Q: What does r²SCAN give for Pd5Bi (C2/m)?
A: The shear elastic modulus is 34.6 GPa, the Young's modulus of elasticity is 96.7 GPa, the Poisson's ratio is 0.40, the crystal density is 12.5 g/cc, the bulk modulus B is 155 GPa and the universal anisotropy index A^U is 2.0.

Task: estimate the r²SCAN result for Pb₃Sr₅ (I4/mcm, no. 140).
Answer: shear elastic modulus 18.6 GPa, Young's modulus of elasticity 45.2 GPa, Poisson's ratio 0.22, crystal density 5.62 g/cc, bulk modulus B 26.1 GPa and universal anisotropy index A^U 0.43

Task: estimate the r²SCAN result for Th₄LaN₅ (I4/m, no. 87).
Answer: shear elastic modulus 86 GPa and Young's modulus of elasticity 222 GPa

Q: What does r²SCAN give for Ir₅Rh₃ (P4/mmm, no. 123)?
A: The shear elastic modulus is 208 GPa and the Young's modulus of elasticity is 519 GPa.

Task: estimate the r²SCAN result for Co₃Fe₂Ge (Cmmm, no. 65).
Answer: shear elastic modulus 105 GPa and Young's modulus of elasticity 267 GPa

Task: estimate the r²SCAN result for Rh₆Hf₂C (Fm3̄m, no. 225).
Answer: shear elastic modulus 109 GPa, Young's modulus of elasticity 286 GPa, Poisson's ratio 0.31, crystal density 12.9 g/cc, bulk modulus B 249 GPa and universal anisotropy index A^U 0.17

Task: estimate the r2SCAN+U result for Mo₃Mg₄O₁₂ (Pnma, no. 62).
Answer: shear elastic modulus 52.5 GPa, Young's modulus of elasticity 134 GPa, Poisson's ratio 0.28, crystal density 4.12 g/cc, bulk modulus B 98.0 GPa and universal anisotropy index A^U 0.23

Q: What does r²SCAN give for Pb₄Pt₃Pd (P6₃/mmc, no. 194)?
A: The shear elastic modulus is 33 GPa and the Young's modulus of elasticity is 90 GPa.

Q: What does r2SCAN+U give for Mo₂VCrO₆ (R3, no. 146)?
A: The shear elastic modulus is 83.6 GPa, the Young's modulus of elasticity is 221 GPa, the Poisson's ratio is 0.32, the crystal density is 5.92 g/cc, the bulk modulus B is 209 GPa and the universal anisotropy index A^U is 0.35.

Task: estimate the r²SCAN result for CoZrMg₂ (P4mm, no. 99).
Answer: shear elastic modulus 46.1 GPa, Young's modulus of elasticity 111 GPa, Poisson's ratio 0.21, crystal density 4.29 g/cc, bulk modulus B 61.9 GPa and universal anisotropy index A^U 0.40

Q: What does r2SCAN+rVV10 give for C₆H₁₄Cl₃N₂NaO₈ (P1̄, no. 2)?
A: The shear elastic modulus is 6.7 GPa, the Young's modulus of elasticity is 18.1 GPa, the Poisson's ratio is 0.35, the crystal density is 1.74 g/cc, the bulk modulus B is 19.7 GPa and the universal anisotropy index A^U is 4.8.

Q: What does r²SCAN give for Pb2PtO4 (Pbam)?
A: The shear elastic modulus is 18.0 GPa, the Young's modulus of elasticity is 48.4 GPa, the Poisson's ratio is 0.34, the crystal density is 9.67 g/cc, the bulk modulus B is 35.5 GPa and the universal anisotropy index A^U is 10.

Q: What does r²SCAN give for Sr2Cu2ZrSe5 (C2/m)?
A: The shear elastic modulus is 27.4 GPa, the Young's modulus of elasticity is 69.9 GPa, the Poisson's ratio is 0.28, the crystal density is 5.58 g/cc, the bulk modulus B is 51.5 GPa and the universal anisotropy index A^U is 0.62.

In the lab, BiFeO3 (R3c) shows a density of 8.4 g/cm³ and a bulk modulus of 100 GPa (powder, synchrotron XRD in a diamond anvil cell at room temperature).
Task: estimate the r2SCAN+U result for BiFeO₃ (bismuth iron oxide) (C2/c, no. 15).
Answer: shear elastic modulus 66.0 GPa, Young's modulus of elasticity 167 GPa, Poisson's ratio 0.26, crystal density 8.36 g/cc, bulk modulus B 115 GPa and universal anisotropy index A^U 0.19

Q: What does r²SCAN give for ZnFe₃C (R3̄m, no. 166)?
A: The shear elastic modulus is 93 GPa and the Young's modulus of elasticity is 234 GPa.

Q: What does r²SCAN give for Ta3MoCr8 (P3m1)?
A: The shear elastic modulus is 81.6 GPa, the Young's modulus of elasticity is 222 GPa, the Poisson's ratio is 0.36, the crystal density is 10.8 g/cc, the bulk modulus B is 262 GPa and the universal anisotropy index A^U is 0.05.

Task: estimate the r²SCAN result for BiGaO3 (P21/c).
Answer: shear elastic modulus 30.9 GPa, Young's modulus of elasticity 78.0 GPa, Poisson's ratio 0.26, crystal density 7.60 g/cc, bulk modulus B 41.8 GPa and universal anisotropy index A^U 3.1

Q: What does r2SCAN+rVV10 give for CaAl2Se4 (P-3m1)?
A: The shear elastic modulus is 19 GPa and the Young's modulus of elasticity is 48 GPa.

Q: What does r²SCAN give for Y₆SbP₃S₂ (C2/m, no. 12)?
A: The shear elastic modulus is 57.5 GPa, the Young's modulus of elasticity is 141 GPa, the Poisson's ratio is 0.22, the crystal density is 4.78 g/cc, the bulk modulus B is 85.3 GPa and the universal anisotropy index A^U is 0.55.

Q: What does r²SCAN give for CuBa₂O₃ (Immm, no. 71)?
A: The shear elastic modulus is 40.9 GPa, the Young's modulus of elasticity is 107 GPa, the Poisson's ratio is 0.31, the crystal density is 6.28 g/cc, the bulk modulus B is 91.1 GPa and the universal anisotropy index A^U is 0.16.

Task: estimate the r²SCAN result for In₂Pd₄Mg₃ (P3̄m1, no. 164).
Answer: shear elastic modulus 28.4 GPa, Young's modulus of elasticity 78.1 GPa, Poisson's ratio 0.38, crystal density 7.91 g/cc, bulk modulus B 105 GPa and universal anisotropy index A^U 11

Task: estimate the r²SCAN result for ordered Ba₀.₅Ca₀.₅SeO₄ (R3̄, no. 148).
Answer: shear elastic modulus 23.9 GPa, Young's modulus of elasticity 61.5 GPa, Poisson's ratio 0.28, crystal density 4.26 g/cc, bulk modulus B 46.5 GPa and universal anisotropy index A^U 1.5

Task: estimate the r²SCAN result for AlZn₄La₅ (P4/mmm, no. 123).
Answer: shear elastic modulus 26.4 GPa, Young's modulus of elasticity 67.1 GPa, Poisson's ratio 0.27, crystal density 6.11 g/cc, bulk modulus B 48.9 GPa and universal anisotropy index A^U 0.92

Task: estimate the r²SCAN result for Sc₃La (P6̄m2, no. 187).
Answer: shear elastic modulus 21.0 GPa, Young's modulus of elasticity 54.4 GPa, Poisson's ratio 0.29, crystal density 4.09 g/cc, bulk modulus B 44.2 GPa and universal anisotropy index A^U 0.11

Task: estimate the r²SCAN result for Li₃InB₂O₆ (P2₁/c, no. 14).
Answer: shear elastic modulus 47.7 GPa, Young's modulus of elasticity 121 GPa, Poisson's ratio 0.27, crystal density 3.60 g/cc, bulk modulus B 83.9 GPa and universal anisotropy index A^U 0.56

Q: What does r²SCAN give for In₃PtLa₃Ge₂ (P6̄2m, no. 189)?
A: The shear elastic modulus is 36.7 GPa, the Young's modulus of elasticity is 94.5 GPa, the Poisson's ratio is 0.29, the crystal density is 8.15 g/cc, the bulk modulus B is 73.0 GPa and the universal anisotropy index A^U is 0.90.

Q: What does r2SCAN+rVV10 give for C₁₂H₁₄Cl₄CuF₂N₂ (P2₁/c, no. 14)?
A: The shear elastic modulus is 6.5 GPa, the Young's modulus of elasticity is 16.9 GPa, the Poisson's ratio is 0.29, the crystal density is 1.88 g/cc, the bulk modulus B is 13.1 GPa and the universal anisotropy index A^U is 0.54.

Task: estimate the r²SCAN result for Ag₂LiSbSeS₃ (P2₁/c, no. 14).
Answer: shear elastic modulus 10 GPa and Young's modulus of elasticity 26 GPa

Q: What does r²SCAN give for TiCa₂O₄ (Fddd, no. 70)?
A: The shear elastic modulus is 39.1 GPa, the Young's modulus of elasticity is 103 GPa, the Poisson's ratio is 0.32, the crystal density is 3.18 g/cc, the bulk modulus B is 94.7 GPa and the universal anisotropy index A^U is 2.0.

Q: What does r²SCAN give for SnAuYS₃ (Cmcm, no. 63)?
A: The shear elastic modulus is 22.4 GPa, the Young's modulus of elasticity is 58.1 GPa, the Poisson's ratio is 0.30, the crystal density is 5.69 g/cc, the bulk modulus B is 44.6 GPa and the universal anisotropy index A^U is 1.4.

Task: estimate the r²SCAN result for AgAs₂ (P2₁/c, no. 14).
Answer: shear elastic modulus 22.4 GPa, Young's modulus of elasticity 59.3 GPa, Poisson's ratio 0.32, crystal density 6.24 g/cc, bulk modulus B 55.4 GPa and universal anisotropy index A^U 1.1

Q: What does r²SCAN give for ZnAg₃Ca₄ (Pmm2, no. 25)?
A: The shear elastic modulus is 16.5 GPa, the Young's modulus of elasticity is 43.2 GPa, the Poisson's ratio is 0.31, the crystal density is 4.28 g/cc, the bulk modulus B is 36.6 GPa and the universal anisotropy index A^U is 0.71.